At the DFT-r2SCAN level, La6Zn23Ge [Fm-3m] shows a real part of the relative permittivity at 633 nm of -5.3 and an absorptive part ε2 of the complex permittivity for 633 nm light of 30.
According to DFT (LDA), a neutral Al-on-Y antisite (13-fold site) in Y9Al3N2 [P-3m1] (28-atom cell) has a density of electronic states g(E) within roughly 0.4 eV on either side of the Fermi level of 0.655 states/eV per atom.
At the r²SCAN with HSE06 band edges level, Cr on Si's site in 3C-SiC [F-43m] (in the growth that favours it most) shows a charge-state +2 formation energy (EF at the VB maximum) of 1.07 eV, a charge-state +1 formation energy (EF at the VB maximum) of 1.22 eV, a charge-state 0 formation energy (EF at the VB maximum) of 1.81 eV and a charge-state -1 formation energy (EF at the VB maximum) of 4.50 eV.
At the r²SCAN+rVV10 level, Ca4Mg3Al5 [P63/mmc] shows a compression modulus of 47 GPa.
According to DFT-r2SCAN, the MnAl3 (10-11) surface [P-6m2] has a specific surface energy of 1.34 J m-2.
At the DFT-PBEsol level, the Mg4PtCu (100) surface [I422] (9.6 Å thick layer) shows a density of electronic states g(E) within roughly 0.2 eV on either side of the Fermi level of 0.423 states/eV per atom.
At the BLYP level, antifluorite Li2O (uniaxial strain ∥ [001]: +4.5%) (remark: without LO-TO splitting) shows an ω_max(Γ) of 514 cm⁻¹. In experiments on unstrained Li2O (antifluorite, Fm-3m), the highest zone-centre phonon is 520 cm⁻¹ (powder, Raman spectroscopy).
At the r²SCAN+rVV10 level, tetragonal TiAl(101) deposited on tetragonal RbAgO(101) shows a shortest nearest-neighbour distance across the interface of 1.93 Å and an interface dipole potential of 3.19 eV.
According to HSE12, Sn4CGe3 [P-4m2] has a minimum optical phonon frequency ω_min at the Γ point (imaginary modes negative) of 50.51 cm⁻¹.
According to r²SCAN+U, Y2NiAlO6 [P2_1/c] has a main component Vzz of the EFG tensor at Al of -2.60 ×10²¹ V/m², an EFG asymmetry parameter η at the Al site of 0.78, an abs(CQ) for Al of 9.22 MHz and a highest pure quadrupole resonance frequency of aluminum of 2.53 MHz.
At the DFT-r2SCAN level, NaSbF6 [Fm-3m] shows an E_above_hull of 7 meV atom⁻¹, a cohesive energy per atom of 3.84 eV per atom, a ρ_calc of 2.99 g cm⁻³ and a heat of formation with spin-orbit effects included of -2.718 eV per atom. When it is measured, the formation enthalpy is -2.669 eV/atom (298 K).
At the r²SCAN+rVV10 level, 1T-PtTe2(0001) deposited on tetragonal WSi2(110) shows a work of interfacial separation of 1.26 J m-2, a shortest nearest-neighbour distance across the interface of 2.66 Å and a V_CPD of 0.15 eV.
According to r²SCAN+rVV10, C6H7ClN2O2 [P-1] has a N 2p orbital occupancy per atom of 2.9, a normalized first moment of the occupied N 2p projected density of states about the VBM of -7.42 eV, a Cl 3p orbital occupancy per atom of 5.7 and a normalized first moment of the occupied Cl 3p projected density of states about the VBM of -0.62 eV.
At the DFT-HSE06 level, YTiWIr2 [I-4m2] (remark: doubtful: it includes the strain energy of another functional's geometry) shows a ΔEf of -0.68 eV per atom.
At the r²SCAN+rVV10 level, tetragonal Sr2ZnN2(001) deposited on cubic Ge(100) shows a shortest nearest-neighbour distance across the interface of 1.99 Å and an interface dipole potential of -3.85 eV.
According to optPBE-vdW, BaHfP2 [C2/m] has a density of electronic states g(E) within roughly 0.4 eV on either side of the Fermi level of 0.191 states/eV per atom.
According to r²SCAN + SOC, mobile holes (h⁺) in AgHgVO4 [C2] has a Seebeck coefficient at 300 K and a carrier concentration of 1e+18 cm⁻³ of 669 μV K⁻¹, a Seebeck coefficient at 300 K and a carrier concentration of 1e+19 cm⁻³ of 471 μV K⁻¹, a Seebeck coefficient at 300 K and a carrier concentration of 1e+20 cm⁻³ of 275 μV K⁻¹ and a Seebeck coefficient at 300 K and a carrier concentration of 1e+21 cm⁻³ of 96 μV K⁻¹.
According to r²SCAN+rVV10, amorphous Si58Ca42 oxynitride with 18% N (remark: a learned potential made the glass) has a density d of 2.82 g cm⁻³.
At the DFT-HSE06 level, Na2LiTaS4 [P-42m] shows a calculated min. direct gap of 4.32 eV, a calculated band gap with SOC of 4.15 eV and a calculated SOC-corrected minimum direct gap of 4.30 eV.
According to optB86b-vdW, the (110) surface of LaZnSi [I41md] (7.5 Å film) (remark: doubtful: it includes the strain energy of another functional's geometry) has a specific surface energy of 1.32 J m-2.
At the DFT-HSE06 level, ScAsO4 [P2_1/c] shows a calculated minimum direct band gap of 3.801 eV.
According to r²SCAN with HSE06 band edges, In vacancy in In6MoO12 [R-3] (remark: further charges may be stable) has a zero-phonon line for hole capture in charge state +1 of 1.89 eV, a Franck-Condon shift dFC for capture of a hole by a center of charge +1 of 1.11 eV, an Eem (radiative h⁺ capture, initial charge +1) of 0.78 eV and a PL band width W(300 K) for hole capture by the +1 state of 0.58 eV.
At the r²SCAN+rVV10 shifted to the HSE06 gap level, K2CaPaS4 [P2/m] shows a calculated absorption onset energy minus bandgap of 0.28 eV, a photon energy hν at the 10 per micron onset of direct absorption of 4.82 eV, an α_dir(589 nm) of 0.36 per μm and a η_max of an ideal 0.5 μm thick solar cell (direct transitions only) of 13.0 %.
At the r²SCAN+U level, SrMnO4 [P2_1/c] shows an E_above_hull of 110 meV atom⁻¹ and a ρ_calc of 4.02 g cm⁻³.
According to DFT-r2SCAN, RbSrRu2O8 [C2/m] has a saturation magnetization of 0.16 T and a spin polarization at EF of 100 %.
According to DFT-PBEsol, SrPb5Te6 [C2/m] (+4.5% biaxial strain in the (010) plane, other dimensions held) has a minimum optical phonon frequency ω_min at the Γ point (imaginary modes negative) of -38.68 cm⁻¹.
At the r²SCAN+U level, NiGaO3 [P-1] shows a C24 of 12.7 GPa, a C25 of 2.8 GPa, a C26 of 2.9 GPa, a C34 of 15.2 GPa, a C35 of -15.9 GPa and a C36 of 6.1 GPa.
According to DFT-PBEsol, CrB-type YSi [Cmcm] ((100) biaxial strain, ε = +3%) (remark: without LO-TO splitting) has an ω_max(Γ) of 310 cm⁻¹.
According to DFT-r2SCAN, YSc2 [Cmcm] has an unscreened plasma energy of the conduction electrons of 2.83 eV, a lowest of the three principal unscreened plasma energies of 2.26 eV, a first (lowest) plasmon energy of 7.55 eV, a −ε1/ε2 at 633 nm of 0.04, a solar absorptance αs (opaque) of 45 % and a daylight transmittance of a 10 nm film of 25 %.
At the DFT-HSE06 level, ZnP3O9 [Cc] shows a calculated bandgap of 0.00 eV.
At the r²SCAN + SOC level, mobile holes (h⁺) in AgZn2AlTe4 [I-42m] shows a largest ratio of power factor to scattering time at 300 K of 6.0 ×10¹⁰ W/(m K² s), a largest ratio of power factor to scattering time at 600 K of 18 ×10¹⁰ W/(m K² s) and a largest ratio of power factor to scattering time at 900 K of 34 ×10¹⁰ W/(m K² s).
According to DFT-r2SCAN, Ba3Ca4Mg [P4/mmm] has a volume of 48.5 Å³/atom.